Calculated properties

r²SCAN+rVV10 run on InSnSe3 (space group P-1) finished: shear modulus = 15.1 GPa, Young's modulus = 38.3 GPa, Poisson ratio = 0.27, density = 5.68 g/cm³, hydrostatic bulk modulus = 23.5 GPa, universal anisotropy index = 2.0
r2SCAN run on LiNb8O10 (space group I41/amd) finished: shear modulus = 68 GPa, Young's modulus = 181 GPa
r2SCAN run on CaPd4Ga3 (space group P63/mmc) finished: shear modulus = 35 GPa, Young's modulus = 94 GPa
r²SCAN+rVV10 run on PtRhTe3 (space group R-3m) finished: shear modulus = 24 GPa, Young's modulus = 64 GPa
r2SCAN run on Hf3Pd (space group P4/mmm) finished: shear modulus = 51.0 GPa, Young's modulus = 135 GPa, Poisson ratio = 0.32, density = 13.4 g/cm³, hydrostatic bulk modulus = 128 GPa, universal anisotropy index = 2.0
r2SCAN run on Ir5CuAl4 (space group P4/mmm) finished: shear modulus = 133 GPa, Young's modulus = 338 GPa, Poisson ratio = 0.28, density = 14.1 g/cm³, hydrostatic bulk modulus = 251 GPa, universal anisotropy index = 0.07
r2SCAN run on Ni2Cu5Sn4Sb4 (space group P-3m1) finished: shear modulus = 31 GPa, Young's modulus = 81 GPa
r2SCAN run on MgPt8 (space group I4/mmm) finished: shear modulus = 88.1 GPa, Young's modulus = 236 GPa, Poisson ratio = 0.34, density = 19.2 g/cm³, hydrostatic bulk modulus = 243 GPa, universal anisotropy index = 0.32
r²SCAN+rVV10 run on Rb2AgAsSe4 (space group Fddd) finished: shear modulus = 7 GPa, Young's modulus = 19 GPa
r2SCAN run on Fe2Pd6Au (space group C2/m) finished: shear modulus = 53.9 GPa, Young's modulus = 147 GPa, Poisson ratio = 0.36, density = 11.8 g/cm³, hydrostatic bulk modulus = 178 GPa, universal anisotropy index = 1.6
r2SCAN run on filled skutterudite BaRu4P12 finished: shear modulus = 105 GPa, Young's modulus = 259 GPa
r2SCAN run on ZrGeO4 (space group F-43m) finished: shear modulus = 18 GPa, Young's modulus = 50 GPa
PBEsol run on CrB-type ThPt finished: shear modulus = 28 GPa, Young's modulus = 79 GPa
r2SCAN run on LaSc5Ru4 (space group P4/mmm) finished: shear modulus = 41.1 GPa, Young's modulus = 107 GPa, Poisson ratio = 0.30, density = 6.64 g/cm³, hydrostatic bulk modulus = 89.4 GPa, universal anisotropy index = 0.95
r²SCAN+rVV10 run on SiTe (space group C2) finished: shear modulus = 7.6 GPa, Young's modulus = 20.4 GPa, Poisson ratio = 0.34, density = 4.19 g/cm³, hydrostatic bulk modulus = 19.1 GPa, universal anisotropy index = 15
r2SCAN run on WFe6Al5 (space group Cmmm) finished: shear modulus = 101 GPa, Young's modulus = 237 GPa, Poisson ratio = 0.18, density = 7.43 g/cm³, hydrostatic bulk modulus = 122 GPa, universal anisotropy index = 0.73
r²SCAN+rVV10 run on Bi8Se7 (space group P-3m1) finished: shear modulus = 19 GPa, Young's modulus = 48 GPa
r²SCAN+rVV10 run on Pt8Te (space group P-3m1) finished: shear modulus = 40 GPa, Young's modulus = 104 GPa
r2SCAN run on CaMgPtGa (space group Amm2) finished: shear modulus = 28.3 GPa, Young's modulus = 73.6 GPa, Poisson ratio = 0.30, density = 6.60 g/cm³, hydrostatic bulk modulus = 60.0 GPa, universal anisotropy index = 1.3
r2SCAN run on La2Y3Mg (space group P-1) finished: shear modulus = 16.0 GPa, Young's modulus = 41.4 GPa, Poisson ratio = 0.29, density = 4.77 g/cm³, hydrostatic bulk modulus = 32.6 GPa, universal anisotropy index = 1.8
r2SCAN run on face-centered cubic Nd finished: shear modulus = 16.7 GPa, Young's modulus = 43.0 GPa, Poisson ratio = 0.29, density = 6.74 g/cm³, hydrostatic bulk modulus = 33.4 GPa, universal anisotropy index = 1.3 [measured: Nd (P63/mmc): bulk modulus 32 GPa (polycrystal, 298 K); Nd (dhcp, P63/mmc): Poisson's ratio 0.281 (300 K); Nd (hexagonal, P63/mmc): shear modulus 16.3 GPa; Nd (phase not stated): density 7 g/cm³ (293 K, one allotrope, not named); Nd (α-La type (dhcp), P63/mmc): Young's modulus 37.9 GPa]
r2SCAN run on Ca5AgZn2 (space group I4/mcm) finished: shear modulus = 12.1 GPa, Young's modulus = 32.1 GPa, Poisson ratio = 0.32, density = 3.11 g/cm³, hydrostatic bulk modulus = 30.2 GPa, universal anisotropy index = 0.85
r2SCAN run on Sc2TiB4O (space group R-3m) finished: shear modulus = 196 GPa, Young's modulus = 450 GPa
r2SCAN run on Ti5MoRh4 (space group P4/mmm) finished: shear modulus = 32.1 GPa, Young's modulus = 91.3 GPa, Poisson ratio = 0.42, density = 8.31 g/cm³, hydrostatic bulk modulus = 199 GPa, universal anisotropy index = 14
r2SCAN run on Cd(OH)2 (space group Cm) finished: shear modulus = 20.9 GPa, Young's modulus = 56.4 GPa, Poisson ratio = 0.35, density = 4.87 g/cm³, hydrostatic bulk modulus = 63.3 GPa, universal anisotropy index = 0.74 [measured: density 4.81 g/cm³ (γ, monoclinic Im, powder, directly measured density, not X-ray); Cd(OH)2 (P-3m1): bulk modulus 37.6 GPa (powder, 300 K, X-ray diffraction in a diamond anvil cell)]
r2SCAN run on HfZr2Ni4Sb4 (space group I-42m) finished: shear modulus = 69.5 GPa, Young's modulus = 175 GPa, Poisson ratio = 0.26, density = 8.17 g/cm³, hydrostatic bulk modulus = 119 GPa, universal anisotropy index = 0.04
r²SCAN+U run on AgNiRuF6 (space group P-31c) finished: shear modulus = 16.2 GPa, Young's modulus = 44.5 GPa, Poisson ratio = 0.37, density = 4.99 g/cm³, hydrostatic bulk modulus = 52.4 GPa, universal anisotropy index = 0.68
r2SCAN run on MoNi2Rh (space group Pmm2) finished: shear modulus = 97 GPa, Young's modulus = 260 GPa
r2SCAN run on Ba2SnO4 (space group P4/mmm) finished: shear modulus = 63 GPa, Young's modulus = 159 GPa
r²SCAN+rVV10 run on KSc2F7 (space group Cmmm) finished: shear modulus = 39 GPa, Young's modulus = 103 GPa
r2SCAN run on Zr5AlSb3 (space group P63/mcm) finished: shear modulus = 71.4 GPa, Young's modulus = 178 GPa, Poisson ratio = 0.25, density = 7.37 g/cm³, hydrostatic bulk modulus = 118 GPa, universal anisotropy index = 0.12
PBEsol run on zinc-blende AlP finished: shear modulus = 46 GPa, Young's modulus = 117 GPa